PET-OMAD-S (machine-learned potential) run on HfSiS in P4/nmm finished: lowest Γ-point phonon frequency excluding acoustic modes (imaginary reported as negative) = 98.05 1/cm, αV/3 (300 K) = 7.690 10⁻⁶/K, in-plane (⊥ c) coefficient of linear thermal expansion at 300 K = 8.388 10⁻⁶/K, linear expansion coefficient α∥c at 300 K = 6.296 10⁻⁶/K, Grüneisen constant γ at 300 K = 1.395, Cp at 300 K = 66.93 J/(mol K)
PBE run on rock-salt KBr in Fm-3m finished: αV/3 (300 K) = 43.59 10⁻⁶/K, Grüneisen constant γ at 300 K = 1.637, Cp at 300 K = 52.32 J/(mol K), entropy (298.15 K) = 99.40 J/(mol K); vs experiment: linear thermal expansion coefficient 38.5 10⁻⁶/K (rocksalt), Grüneisen parameter 1.43 (adiabatic decompression), heat capacity 52.3 J/(mol K) (300 K), standard entropy 95.9 J/(mol K) (cubic, 298 K)
PBEsol run on wurtzite ZnTe in P63mc finished: lowest Γ-point phonon frequency excluding acoustic modes (imaginary reported as negative) = 44.24 1/cm, αV/3 (300 K) = 7.951 10⁻⁶/K, in-plane (⊥ c) coefficient of linear thermal expansion at 300 K = 7.857 10⁻⁶/K, linear expansion coefficient α∥c at 300 K = 8.140 10⁻⁶/K, Grüneisen constant γ at 300 K = 0.838, Cp at 300 K = 48.36 J/(mol K); vs experiment: ZnTe (F-43m): linear thermal expansion coefficient 8.2 10⁻⁶/K (300 K), linear thermal expansion coefficient 8 10⁻⁶/K (300 K), heat capacity 11.876 cal/(mol K) (298 K); ZnTe (sphalerite, F-43m): linear thermal expansion coefficient 8.19 10⁻⁶/K (300 K); ZnTe (zincblende, F-43m): Grüneisen parameter 0.07 (low-temperature limit, from thermal expansion)
a learned potential, quasi-harmonic to first order, at constant pressure, on a structure that the potential relaxed and DFT didn't run on Mg2Ir4CuSiB2 in P4/mbm finished: heat capacity at constant pressure at 300 K by a learned potential = 219 J/(mol K)
PBEsol, harmonic run on Tl2CdF4 in I4/mmm finished: PBEsol first phonon gap edge ratio (upper/lower, 1 if gapless) = 1, E_ZPE from PBEsol phonons = 30.6 meV/atom, harmonic lattice entropy at 298 K from PBEsol phonons = 263.9 J/(mol K), isochoric heat capacity at T = 298 K from harmonic lattice dynamics (DFT-PBEsol) = 163.1 J/(mol K)
PBEsol run on zinc-blende HgTe finished: αV/3 (300 K) = 5.496 10⁻⁶/K, Grüneisen constant γ at 300 K = 0.589, Cp at 300 K = 49.14 J/(mol K), entropy (298.15 K) = 106.44 J/(mol K); vs experiment: linear thermal expansion coefficient 4.6 10⁻⁶/K (300 K), Grüneisen parameter -1.2 (zincblende, low-temperature limit, from thermal expansion), heat capacity 54.8 J/(mol K) (coloradoite, 298 K), standard entropy 27 cal/(mol K) (298 K)
PBEsol run on cristobalite-type BAsO4 in I-4 finished: lowest Γ-point phonon frequency excluding acoustic modes (imaginary reported as negative) = 203.3 1/cm, αV/3 (300 K) = 6.332 10⁻⁶/K, Grüneisen constant γ at 300 K = 0.442, Cp at 300 K = 89.94 J/(mol K), entropy (298.15 K) = 81.54 J/(mol K)
a learned potential, harmonic, at constant volume, on a structure that the potential relaxed and DFT didn't run on SnB2O3F2 in P3, element: Sn finished: harmonic heat capacity at 298 K by a learned potential = 124.0 J/(mol K)
PET-OMAD-S (machine-learned potential) run on cubic SrF2 in Fm-3m finished: lowest Γ-point phonon frequency excluding acoustic modes (imaginary reported as negative) = 212.4 1/cm, αV/3 (300 K) = 18.92 10⁻⁶/K, Grüneisen constant γ at 300 K = 1.762, Cp at 300 K = 70.20 J/(mol K), entropy (298.15 K) = 82.92 J/(mol K); vs experiment: linear thermal expansion coefficient 19 10⁻⁶/K (295 K), Grüneisen parameter 1.62 (298 K, from thermal expansion, thermal and elastic data), heat capacity 69.9 J/(mol K) (polycrystal, cast), standard entropy 19.6 cal/(mol K) (single crystal, 298 K)
PBEsol run on TaAl2 in P6/mmm finished: entropy (298.15 K) = 87.36 J/(mol K)
PBEsol, harmonic, at constant volume run on LaIrGe2 in Cmcm, element: Ge finished: isochoric heat capacity at T = 298 K from harmonic lattice dynamics (DFT-PBEsol) = 95.6 J/(mol K)
PET-OMAD-S (machine-learned potential) run on rock-salt CsCl finished: αV/3 (300 K) = 44.00 10⁻⁶/K, Grüneisen constant γ at 300 K = 1.884, Cp at 300 K = 52.90 J/(mol K), entropy (298.15 K) = 105.52 J/(mol K); vs experiment: CsCl (CsCl structure, Pm-3m): Grüneisen parameter 2.06 (high-temperature limit); CsCl (Pm-3m): linear thermal expansion coefficient 46.3 10⁻⁶/K (293 K), heat capacity 12.53 cal/(mol K) (298 K); CsCl (cubic, Pm-3m): standard entropy 101.2 J/(mol K) (298 K)